- SiGe (space group P-4m2), +1.5% biaxial strain in the (100) plane: Tersoff (force field) volume 22 Å³ per atom
- Sr$_{7}$Au$_{5}$ (space group C2/m, No. 12): r2SCAN volume 35 Å³ per atom
- RhGa$_{6}$ (space group C2/c, No. 15): r2SCAN volume 16 Å³ per atom
- Y$_{2}$Au$_{2}$In (space group Cmmm, No. 65): PBEsol volume 23 Å³ per atom
- MnCo4Al3 (space group R-3m): r2SCAN volume 11 Å³ per atom
- Ba$_{2}$TbNbO$_{6}$ (space group I4/m, No. 87): HSEsol volume 15 Å³ per atom; vs measured: volume 15.19 Å³/atom (diffraction)
- COS (space group R3m, No. 160), at 3 GPa: HSE06+D3 volume 17 Å³ per atom
- CoBe$_{4}$Ga (space group F$\bar{4}$3m, No. 216): r2SCAN volume 9 Å³ per atom
- Fe$_{3}$(O$_{2}$)$_{4}$(PO$_{4}$)$_{2}$ (space group P$\bar{1}$, No. 2): r²SCAN+U+rVV10 volume 14 Å³ per atom
- Sc$_{2}$GeO$_{5}$ (space group Cmc2$_{1}$, No. 36): r²SCAN+rVV10 volume 12 Å³ per atom; vs measured: Sc2GeO5 (C2/c): volume 12.69 Å³/atom (diffraction)
- Zr2InN (space group P63/mmc), +0.8% biaxial strain in the (0001) plane: r²SCAN+rVV10 volume 17 Å³ per atom
- Th3P4-type La$_{3}$Se$_{4}$: r²SCAN+rVV10 volume 27 Å³ per atom; vs measured: volume 26.56 Å³/atom (diffraction)
- ordered ZrSi$_{0.5}$Ge$_{0.5}$O$_{4}$ (space group I$\bar{4}$m2, No. 119): HSE06 volume 11 Å³ per atom
- Zr2Fe2Al (space group C2/m): SevenNet-l3i5 (machine-learned potential) volume 16 Å³ per atom
- KPbMnCl5 (space group C2/c): r²SCAN+U+rVV10 volume 31 Å³ per atom
- NbNi3 (space group Pmmn): PET-OMAD-S (machine-learned potential) volume 12 Å³ per atom; vs measured: volume 12.44 Å³/atom (diffraction)
- C$_{6}$H$_{3}$O$_{3}$NI$_{2}$ (space group P$\bar{1}$, No. 2): r²SCAN+rVV10 volume 14 Å³ per atom; vs measured: volume 14.42 Å³/atom (120 K, diffraction)
- Ti5Mo4Ir (space group P4/mmm): SOGGA volume 15 Å³ per atom
- Sr$_{2}$CaN (space group Immm, No. 71): r²SCAN+rVV10 volume 32 Å³ per atom
- Y$_{4}$GeSe$_{2}$ (space group Cmcm, No. 63): r²SCAN+rVV10 volume 25 Å³ per atom
- C$_{12}$H$_{36}$Cl$_{2}$P$_{4}$W (space group I$\bar{4}$2m, No. 121): r²SCAN+rVV10 volume 10 Å³ per atom
- Sr$_{3}$In$_{8}$Sn$_{3}$ (space group Immm, No. 71): r2SCAN volume 29 Å³ per atom
- KSrF$_{3}$ (space group Pnma, No. 62): r2SCAN volume 19 Å³ per atom
- TiMoB$_{2}$C (space group R3m, No. 160): PBEsol volume 9 Å³ per atom
- CrTeSe (space group P3m1, No. 156): r²SCAN+rVV10 volume 23 Å³ per atom
- TiNb$_{3}$C$_{4}$ (space group Cmmm, No. 65): r2SCAN volume 11 Å³ per atom
- Na$_{2}$TlNbO$_{4}$ (space group I$\bar{4}$2m, No. 121): HSE06 volume 17 Å³ per atom
- Sr$_{4}$Sb$_{6}$O$_{19}$ (space group I23, No. 197): r2SCAN volume 14 Å³ per atom
- CsHSb$_{2}$MoO$_{9}$ (space group P2$_{1}$/c, No. 14): r2SCAN volume 16 Å³ per atom
- Ca$_{3}$Al$_{2}$TiSi$_{3}$O$_{13}$F$_{2}$ (space group P$\bar{1}$, No. 2): HSE06 volume 11 Å³ per atom
- ZrMoN2 (space group P63/mmc): r2SCAN volume 11 Å³ per atom
- WTi$_{3}$C$_{4}$ (space group I4/mmm, No. 139): HSE06 volume 10 Å³ per atom